Tables give the electron affinity of thallium (Tl) as 0.32 eV.

What is the electron affinity of gold (Au)? It is 2.31 eV.

The electron affinity of barium (Ba) is 0.14 eV.

Lead (Pb) has an electron affinity of 0.36 eV.

The element neodymium (Nd) has an electron affinity of 0.097 eV.

The measured electron affinity of ruthenium (Ru) is 1.05 eV.